Calculated properties

MnNi2InN (P4/mmm) was studied in r²SCAN + spin-orbit coupling, where its magnetic anisotropy constant equals -0.92 MJ/m³ and its magnetic anisotropy energy equals -0.34 meV per magnetic atom.
Within r²SCAN+U+rVV10, Tl3Mn2Cl2F5 (I4/mmm) is found to have a quadrupole coupling size (Cl) of 7.35 MHz and a highest NQR line (Cl) of 3.68 MHz.
Within r²SCAN+rVV10, amorphous Ge89Ti11 oxide (remark: a learned potential made the glass) is found to have an electronic dielectric constant of 2.78 and a static dielectric constant of 6.16.
Within PBEsol, SrMg2Pb2 (I4/mmm) (remark: without LO-TO splitting) is found to have a top optical phonon of 291 cm-1.
Cs2TeCl4F2 (I4/mmm) was studied in r²SCAN+rVV10, where its distance to the next valence band equals 1.72 eV.
ordered Pd3Ga0.5Al0.5 (Cmmm) was studied in r2SCAN, where its elastic constant (C44) equals 71.6 GPa, its elastic constant (C55) equals 71.2 GPa and its elastic constant (C66) equals 78.2 GPa.
MnIrO3 (R-3) was studied in r²SCAN+U, where its density equals 8.86 g/cm³ and its states at Fermi level equals 0.443 per eV per atom.
Within r2SCAN, Sr6PdAu2N (P21/c) is found to have a mean Bader basin volume (Sr) of 23.0 Å³, a mean Bader basin volume (Pd) of 44.9 Å³, a mean Bader basin volume (Au) of 50.7 Å³ and a mean Bader basin volume (N) of 23.2 Å³.
C6H6CdN10O2S (P-1) was studied in r²SCAN+rVV10, where its electrons per atom (filled shells, Cd 4d) equals 10, its band centre from the valence band top (filled shells, Cd 4d) equals -6.77 eV, its electrons per atom (filled shells, C 2p) equals 2.7, its band centre from the valence band top (filled shells, C 2p) equals -5.60 eV, its electrons per atom (filled shells, O 2p) equals 4.7 and its band centre from the valence band top (filled shells, O 2p) equals -5.00 eV.
Within r2SCAN, Li2BaAs2 (I4/mmm) is found to have an electron density of states mass of 0.78 m_e, an effective density of conduction states at 300 K of 1.7e+19 per cm³, a distance to the next conduction band of 3.95 eV, a hole mass of 0.47 m_e, a hole density of states mass of 1.6 m_e and an effective density of valence states at 300 K of 5e+19 per cm³.
Within r2SCAN, AlSiCN (P3m1) is found to have an isochoric specific heat at 298 K of 0.695 J/(g K).
Within r2SCAN, LaPt2Cu3 (Cmmm) is found to have an elastic constant (C44) of 50.6 GPa, an elastic constant (C55) of 62.8 GPa and an elastic constant (C66) of 54.5 GPa.
Within r2SCAN, ferroelectric Sn2P2S6 (remark: signs depend on the cell's orientation) is found to have a Pockels coefficient (r21) of -29.6 pm/V, a Pockels coefficient (r51) of 10.8 pm/V, a Pockels coefficient (r33) of 7.67 pm/V, a Pockels coefficient (r42) of 6.78 pm/V, a Pockels coefficient (r62) of -5.04 pm/V and a Pockels coefficient (r31) of -3.97 pm/V.
C7H10N2O2 (P-1) was studied in r²SCAN+rVV10, where its electron mass (at 13° from the normal to the bc plane) equals 10 m_e, its electron mass (at 19° from [1−1−1]) equals 28 m_e and its electron mass (at 10° from [01−1]) equals 47 m_e.
Within r2SCAN, β-SiB3 is found to have a density of 2.47 g/cm³, an energy above competing phases of -43 meV/atom and a cohesive energy of 5.85 eV/atom. When SiB3 (Imma) is measured, the density is 2.52 g/cm³ (orthorhombic).
YTaN2 (Pnma) was studied in PBEsol, where its energy of formation equals -1.61 eV/atom.
LaNi4B (P6/mmm) was studied in r2SCAN, where its states at the Fermi level equals 0.40 per eV per atom.
BaPtInSn2 (Imm2) was studied in r2SCAN, where its energy of formation equals -0.73 eV/atom.
GdCdTiSbO7 (Imma) was studied in r2SCAN, where its mean Bader charge (Gd) equals 2.21 e, its mean Bader charge (Cd) equals 1.36 e, its mean Bader charge (Ti) equals 2.40 e, its mean Bader charge (Sb) equals 3.11 e and its mean Bader charge (O) equals -1.30 e.
Within r²SCAN+rVV10, La4SiSe2S (P2/m) is found to have a field gradient Vzz (Si) of 0.23 ×10²¹ V/m², a field gradient's asymmetry (Si) of 0.25, a field gradient Vzz (S) of -1.03 ×10²¹ V/m², a field gradient's asymmetry (S) of 0.28, a quadrupole coupling size (S) of 1.72 MHz and a highest NQR line (S) of 0.872 MHz.
Within HSE06, a substitutional Pd dopant (PdSi) in diamond cubic Si (Fd-3m) (remark: shallow levels aren't counted) is found to have a highest stable charge of 2 e and a lowest stable charge of -1 e.
Within r²SCAN+U+rVV10, TlPbMn2Cl8 (P-3) is found to have an energy above hull of 148 meV/atom, a density of 4.03 g/cm³ and a formation energy with spin-orbit coupling of -1.223 eV/atom.
I4/mcm Co2B(211) on C2/m As2Te3(201) was studied in r²SCAN+rVV10 (remark: this method failed a lab check: work of separation), where its work of separation equals 1.75 J/m².
Within HSE06, In2B3P5 (Imm2) is found to have a density of states within about 0.2 eV of the Fermi level of 0.049 states/eV per atom.
WRh4Pt4 (P1) was studied in r2SCAN, where its energy of formation equals -0.17 eV/atom.
MoFeGa (P-62m) was studied in r2SCAN, where its states at the Fermi level equals 0.44 per eV per atom.
Sc2CS (R-3m) was studied in r2SCAN, where its electrons per atom (filled shells, Sc 3d) equals 1.7, its electrons per atom (filled shells, C 2p) equals 3.5, its band centre from the Fermi level (filled shells, C 2p) equals -1.55 eV, its electrons per atom (filled shells, S 3p) equals 4.8 and its band centre from the Fermi level (filled shells, S 3p) equals -3.86 eV.
CaNiSi2 (P63/mmc) (+2% uniaxial strain along [0001], other dimensions held) was studied in mTASK, where its density of states within about 0.2 eV of the Fermi level equals 0.255 states/eV per atom.
Within r²SCAN+rVV10 shifted to the HSE06 gap, Cs5TcO4F2 (Amm2) is found to have a refractive index at long wavelengths of 1.72, an electronic permittivity of 2.95, a refractive index at 589 nm of 1.76, a birefringence at long wavelengths of 0.010, a birefringence at 589 nm of 0.010 and an onset of direct absorption at 1 per μm of 2.87 eV.
Within r²SCAN + spin-orbit coupling, FePd14Zn (Amm2) is found to have a spin magnetisation of 0.37 T.
Within PET-OMAD-S (machine-learned potential), MoGe2 (P6222) (-1.5% biaxial strain in the (0001) plane) is found to have a volume of 14.5 Å³/atom. As measured, unstrained MoGe2 (Pnma) has a volume of 15.65 Å³/atom (diffraction).
Within r2SCAN, SmP5O14 (P21/c) is found to have an energy of formation of -2.54 eV/atom.